When N substituting for O (site 3 of 4) in MgZnO2 in Cmmm (1 in 12) is calculated with DFT (r2SCAN), the a-axis lattice constant is 4.256 Å, the unit cell dimension b is 12.74 Å, the lattice parameter c is 4.221 Å, the ⟨d_NN⟩ (dopant site, 6-fold coordination) is 2.102 Å and the change in average atomic volume is 0.220 %.
When unstrained Ge3Bi2Te6 (R3m) is measured, the density is 7.15 g/cm³ (directly measured density). When unstrained Ge3Bi2Te6 (R3m) is measured, a = 4.273 Å (powder X-ray diffraction). We ran r2SCAN+rVV10 on Ge3Bi2Te6 in R3m, #160 (+0.75% axial strain in the [11-20] direction) and found that its a-axis lattice constant is 4.241 Å, its lattice parameter c is 64.52 Å, its crystallographic density D_x is 6.915 g/cm^3, its mean nearest-neighbour distance is 2.933 Å, its min. Bi–1NN distance is 3.038 Å and its maximum first-shell Bi–neighbour separation r_max is 3.252 Å.
We ran DFT (r2SCAN) on SnSi6CGe6 in R3m and found that its a-axis lattice constant is 3.873 Å, its lattice parameter c is 66.93 Å, its crystallographic density D_x is 4.210 g/cm^3 and its mean nearest-neighbour distance is 2.345 Å.
When Bi4Sb2S3 in P-3m1 (+2.25% biaxial strain in the (0001) plane) is calculated with HSE06+D3, the a-axis lattice constant is 4.303 Å, the lattice parameter c is 16.35 Å, the crystallographic density D_x is 7.446 g/cm^3, the mean nearest-neighbour distance is 2.905 Å, the min. S–1NN distance is 2.760 Å and the maximum first-shell S–neighbour separation r_max is 3.025 Å.
We ran hybrid DFT (HSE06) on ordered Cd0.8Zn0.2Se in I-4, #82 (biaxially strained by -2.4% in the (001) plane) and found that its a-axis lattice constant is 9.337 Å, its lattice parameter c is 6.249 Å, its crystallographic density D_x is 5.547 g/cm^3, its mean nearest-neighbour distance is 2.553 Å, its min. Zn–1NN distance is 2.466 Å and its maximum first-shell Zn–neighbour separation r_max is 2.466 Å.
We ran DFT (r2SCAN) on Ta4IrCu3 in Pmmm, #47 (+1.5% axial strain in the [010] direction) and found that its a-axis lattice constant is 3.831 Å, its unit cell dimension b is 4.025 Å, its lattice parameter c is 7.820 Å, its crystallographic density D_x is 15.24 g/cm^3, its mean nearest-neighbour distance is 2.733 Å and its min. Ir–1NN distance is 2.752 Å.
When a nanosheet of SnZnS2 (bilayer, one layer rotated by 180°, S directly above S) is calculated with r2SCAN+rVV10, the a-axis lattice constant is 3.793 Å, the mean nearest-neighbour distance is 2.427 Å, the vertical distance between the top and bottom atoms is 12.46 Å and the center-to-center interlayer distance is 7.878 Å.
When NaLiSn2Cl6 in R3 is calculated with DFT (PBEsol), the a-axis lattice constant is 7.032 Å, the lattice parameter c is 18.26 Å, the crystallographic density D_x is 3.059 g/cm^3 and the mean nearest-neighbour distance is 2.616 Å.
Experiment gives BaMn2As2 (I4/mmm) a = 4.169, c = 13.473 Å (tetragonal ThCr2Si2-type, single crystal, 293 K, single-crystal x-ray diffraction). We ran AM05 on BaMn2As2 (barium manganese arsenide) in I4/mmm, #139 and found that its a-axis lattice constant is 4.009 Å and its lattice parameter c is 13.032 Å.
When ScO in P63/mmc is calculated with DFT (r2SCAN), the a-axis lattice constant is 3.097 Å, the lattice parameter c is 5.325 Å, the crystallographic density D_x is 4.577 g/cm^3 and the mean nearest-neighbour distance is 2.229 Å.
When a nanosheet of FeNb2S6 is calculated with DFT (r2SCAN), the a-axis lattice constant is 3.307 Å, the unit cell dimension b is 17.66 Å and the vertical distance between the top and bottom atoms is 3.606 Å.
We ran DFT (r2SCAN) on In2Al2AsSb3 in Cm, #8 and found that its a-axis lattice constant is 7.646 Å, its unit cell dimension b is 4.415 Å and its lattice parameter c is 29.06 Å.